First-principles data

| crystal | space group | system | functional | remark | result | expt. |
|---|---|---|---|---|---|---|
| ramsdellite-type TiO2 | - | evaluated at temperature T = 300 K | r2SCAN | - | lattice thermal conductivity (a) 4.3 W/(m K); lattice thermal conductivity (b) 11 W/(m K); lattice thermal conductivity (c) 5.2 W/(m K) | TiO2 (P42/mnm): thermal conductivity 9.3 W/(m K) (along c, 295 K, time-domain thermoreflectance); TiO2 (phase not stated): thermal conductivity 9 W/(m K) (in the basal plane, 273 K) |
| CuZrTiO5 (copper zirconium titanium oxide) | P2_12_12_1 | evaluated at temperature T = 600 K | r2SCAN | - | lattice thermal conductivity 2.4 W/(m K); isotopically pure lattice thermal conductivity 2.4 W/(m K); lattice thermal conductivity in 100 nm grains 2.1 W/(m K); lattice thermal diffusivity 0.68 mm²/s; isochoric heat capacity 3.46 MJ/(m³ K); heat capacity weighted anharmonic linewidth percent of frequency 6.8 | - |
| Gd2GeI2 | P-3m1 | evaluated at temperature T = 600 K | r2SCAN+rVV10 | - | lattice thermal conductivity 2.4 W/(m K); isotopically pure lattice thermal conductivity 2.4 W/(m K); lattice thermal conductivity in 100 nm grains 1.8 W/(m K); lattice thermal diffusivity 2.0 mm²/s; isochoric heat capacity 1.23 MJ/(m³ K); heat capacity weighted anharmonic linewidth percent of frequency 1.7 | - |
| LiNbO3-type LiOsO3 | R3c | evaluated at temperature T = 600 K | r2SCAN | - | lattice thermal conductivity (a) 7.0 W/(m K); lattice thermal conductivity (b) 7.0 W/(m K); lattice thermal conductivity (c) 9.6 W/(m K) | - |
| InAlO2 (indium aluminum oxide) | R-3m | evaluated at temperature T = 300 K | r2SCAN | These force constants put the top of the spectrum at 704 cm⁻¹, where frozen waves give 798, so the fit is doubtful; metallic, and in good metals electrons carry most of the heat; the lattice part leaves out scattering by electrons, so may be too high | lattice thermal conductivity (a) 42 W/(m K); lattice thermal conductivity (b) 42 W/(m K); lattice thermal conductivity (c) 24 W/(m K) | - |
| FeIn2Se4 | I-42m | at 300 K | r2SCAN+rVV10 | - | lattice thermal conductivity (a) 5.3 W/(m K); lattice thermal conductivity (b) 5.3 W/(m K); lattice thermal conductivity (c) 5.2 W/(m K) | - |
| ZnCoGeO4 | P4122 | at 300 K | r2SCAN+U | - | lattice thermal conductivity 17 W/(m K); isotopically pure lattice thermal conductivity 17 W/(m K); lattice thermal conductivity in 100 nm grains 7.1 W/(m K); lattice thermal diffusivity 5.6 mm²/s; isochoric heat capacity 3.00 MJ/(m³ K); heat capacity weighted anharmonic linewidth percent of frequency 1.4 | - |
| Mn2GeO4 | Pbam | at 300 K | r2SCAN+U | - | lattice thermal conductivity 8.7 W/(m K); isotopically pure lattice thermal conductivity 8.7 W/(m K); lattice thermal conductivity in 100 nm grains 6.4 W/(m K); lattice thermal diffusivity 2.8 mm²/s; isochoric heat capacity 3.12 MJ/(m³ K); heat capacity weighted anharmonic linewidth percent of frequency 2.3 | - |
| MgZrO3 (magnesium zirconium oxide) | R3c | evaluated at temperature T = 600 K | r2SCAN | - | lattice thermal conductivity 5.1 W/(m K); isotopically pure lattice thermal conductivity 5.1 W/(m K); lattice thermal conductivity in 100 nm grains 3.8 W/(m K); lattice thermal diffusivity 1.5 mm²/s; isochoric heat capacity 3.34 MJ/(m³ K); heat capacity weighted anharmonic linewidth percent of frequency 3.6 | - |
| Ba2MgSe3 | Pnma | at 600 K | r2SCAN+rVV10 | - | lattice thermal conductivity (a) 0.86 W/(m K); lattice thermal conductivity (b) 1.3 W/(m K); lattice thermal conductivity (c) 0.70 W/(m K) | - |
| CsGdMnSe3 | Cmcm | at 300 K | r2SCAN+rVV10 | - | lattice thermal conductivity (a) 2.4 W/(m K); lattice thermal conductivity (b) 0.69 W/(m K); lattice thermal conductivity (c) 1.4 W/(m K) | - |
| CaAlGeF | P4/nmm | evaluated at temperature T = 300 K | r2SCAN | - | lattice thermal conductivity (a) 6.8 W/(m K); lattice thermal conductivity (b) 6.8 W/(m K); lattice thermal conductivity (c) 2.8 W/(m K) | - |
| GeSbP | Pm | evaluated at temperature T = 600 K | r2SCAN+rVV10 | - | lattice thermal conductivity (a) 3.3 W/(m K); lattice thermal conductivity (b) 8.4 W/(m K); lattice thermal conductivity (c) 2.7 W/(m K) | - |
| beta-Cu3V2O8 | - | evaluated at temperature T = 600 K | r2SCAN | - | lattice thermal conductivity (a) 3.6 W/(m K); lattice thermal conductivity (b) 3.9 W/(m K); lattice thermal conductivity (c) 2.2 W/(m K) | - |
| Lu3AlO6 (lutetium aluminum oxide) | R-3 | evaluated at temperature T = 300 K | r2SCAN | - | lattice thermal conductivity 11 W/(m K); isotopically pure lattice thermal conductivity 11 W/(m K); lattice thermal conductivity in 100 nm grains 5.5 W/(m K); lattice thermal diffusivity 4.4 mm²/s; isochoric heat capacity 2.59 MJ/(m³ K); heat capacity weighted anharmonic linewidth percent of frequency 1.5 | - |
| Sr3Al2As4 | C2/c | at 300 K | r2SCAN+rVV10 | - | lattice thermal conductivity 2.0 W/(m K); isotopically pure lattice thermal conductivity 2.0 W/(m K); lattice thermal conductivity in 100 nm grains 1.4 W/(m K); lattice thermal diffusivity 1.4 mm²/s; isochoric heat capacity 1.46 MJ/(m³ K); heat capacity weighted anharmonic linewidth percent of frequency 1.3 | - |